How well do first-principles methods describe V3B4 (Immm)?

Formation energy. Calculations give -0.881 eV/atom with PBEsol, -0.881 eV/atom with PET-OMAD-S (machine-learned potential), -0.875 eV/atom with r2SCAN, -0.798 eV/atom with RPA@r2SCAN, -0.943 eV/atom with HSE06, -0.827 eV/atom with PBE, -0.819 eV/atom with MS-PBEl, -0.817 eV/atom with MACE-MPA-0 (machine-learned potential), -0.891 eV/atom with r2SCAN+D3(BJ)-ATM and -0.891 eV/atom with PET-MAD-S 1.6 (machine-learned potential). Measurements give -486.6 kJ/mol, or -0.72047 eV/atom (formation enthalpy, 298 K).

Heat capacity at 300 K. Calculations give 113.4 J/(K mol V3B4) with r2SCAN. Experiment gives 119.01 J/(mol K) (heat capacity, 298 K).

Volume. Calculations give 8.4 Å³/atom with r2SCAN+rVV10+SOC, 8.162 Å³/atom with HISS, 8.44 Å³/atom with r2SCAN, 8.289 Å³/atom with HSE06, 8.347 Å³/atom with PBEsol, 8.612 Å³/atom with MACE-MPA-0 (machine-learned potential), 8.133 Å³/atom with LDA, 8.431 Å³/atom with PET-MAD-S 1.6 (machine-learned potential), 8.338 Å³/atom with PET-OMAD-S (machine-learned potential), 8.962 Å³/atom with SOGGA11, 8.37 Å³/atom with r2SCAN+D3(BJ)-ATM, 8.501 Å³/atom with MS-PBEl, 8.53 Å³/atom with PBE and 8.305 Å³/atom with HSE03. Measurements give 8.62 Å³/atom (295 K, diffraction) and 8.52 Å³/atom (diffraction).